Calculated properties

Task: estimate the DFT (r2SCAN) result for Ti2Ru2Rh4B (space group No. 44).
Answer: density 9.95 g/cm³, energy relative to competing phases 33 meV atom⁻¹, cohesive energy per atom 6.16 eV/atom and DOS(E_F) 0.49 per eV per atom

Q: What does DFT-PBE give for TiRhIrAl (space group No. 99) (in the unit cell of TiRhCoAl)?
A: The calculated E_gap is 0.00 eV.

Q: What does DFT (r2SCAN) give for Ag5Pb2O6 (space group C2/m)?
A: The atomic volume is 15.7 Å³/atom.
Measurements on Ag5Pb2O6 (P-31m) find a volume of 15.13 Å³/atom (diffraction).

Task: estimate the r2SCAN+rVV10 result for RbScBrCl2 (space group Cmcm).
Answer: formation enthalpy -2.17 eV/atom

Task: estimate the DFT-PBE result for W4Ir4B (space group No. 12).
Answer: formation enthalpy -0.22 eV/atom

Q: What does r2SCAN+rVV10 give for Cd2Sb3I (space group No. 15)?
A: The static dielectric constant ε_0 is 16.4.

Q: What does r2SCAN+rVV10 give for KHgScS3 (space group No. 11)?
A: The formation enthalpy is -1.36 eV/atom.

Task: estimate the r2SCAN+rVV10, for the best-conducting or the mean polarisation result for Na4SnSb3 (space group No. 25).
Answer: photon energy for an interband contribution of 1 to the imaginary permittivity (light polarized along the best-conducting direction or polarization-averaged) 3.05 eV and lowest plasmon energy ħω_p (highest-conductivity or averaged polarization) 1.46 eV

Q: What does DFT (r2SCAN) give for Ti3Pt3CuSb2 (space group No. 156)?
A: The calculated E_gap is 0.00 eV.

Q: What does DFT (r2SCAN) give for RbYbBr3 (space group No. 62)?
A: The formation enthalpy is -2.15 eV/atom.

Task: estimate the PBEsol, from the optical spectrum result for CuSb2 (space group No. 205) (wavelength: 633, thickness: 10).
Answer: ħω_p (Drude) 5.47 eV

Q: What does DFT (r2SCAN) give for FeSc2O4(OH) (space group No. 156)?
A: The atomic volume is 10.9 Å³/atom.

Task: estimate the r2SCAN+D3 result for yttrium amide (space group No. 161).
Answer: atomic volume 9.3 Å³/atom

Task: estimate the DFT (r2SCAN) result for ThBeAl (space group P-6m2).
Answer: total magnetic moment per atom 0.20 μB/atom

Q: What does DFT (LDA) give for CdHgS2 (space group No. 115)?
A: The polycrystalline shear modulus in the Voigt-Reuss-Hill approximation is 17.33 GPa, the Young's modulus (Voigt–Reuss–Hill average) is 47.91 GPa, the elastic tensor component C11 is 97.80 GPa, the elastic tensor component C12 is 44.85 GPa and the elastic tensor component C13 is 61.50 GPa.

Q: What does DFT-PBEsol give for NaCl-type scandium phosphide (at a pressure of 4 GPa)?
A: The lattice constant a is 5.187 Å, the density is 3.613 g/cm³, the avg. NN distance r_NN is 2.594 Å, the minimum first-shell coordination distance d_min of P is 2.594 Å, the first-shell P bond distance (max.) is 2.594 Å and the volume change is -3.521 %.
Experimentally, ScP (Fm-3m) at ambient pressure has a = 5.312 Å (X-ray diffraction). Experimentally, ScP (NaCl type, Fm-3m) at ambient pressure has a density of 3.365 g/cm³ (powder, x-ray density).